r²SCAN+rVV10 run on Bi2Cu2Al2S3Cl8 [P63/m] finished: B = 23.9 GPa
r2SCAN run on raspite-type PbWO4 finished: B = 56.4 GPa [experiment: PbWO4 (I41/a): bulk modulus = 66 GPa (powder, equation of state fitted to measured pressure-volume data)]
r²SCAN+U run on MnRuO4 [I41md] finished: B = 201 GPa
r2SCAN run on Zr2PdAu [Pmc21] finished: B = 139 GPa
r²SCAN+rVV10 run on Cs3LaI6 [P42/m] finished: B = 12.8 GPa
r2SCAN run on Ag3PdF8 [C222] finished: B = 21.4 GPa
r2SCAN run on NZP-type BaZr4(PO4)6 finished: B = 57.1 GPa
r2SCAN run on Pb5Zr4TiO15 [Cm] finished: B = 123 GPa
r2SCAN run on La2ZnO4 [Pnma] finished: B = 90.8 GPa
r²SCAN+rVV10 run on Tl4PbSe3 [I4/mcm] finished: B = 38.6 GPa
r2SCAN run on Sc2Cu2Zn [Immm] finished: B = 96.2 GPa
r2SCAN run on Cd2Os(CN)6 [P-31m] finished: B = 64.5 GPa
r2SCAN run on Sr2Ta2O7 [Cmcm] finished: B = 134 GPa
r2SCAN run on ZnP4O11 [P21/c] finished: B = 41.5 GPa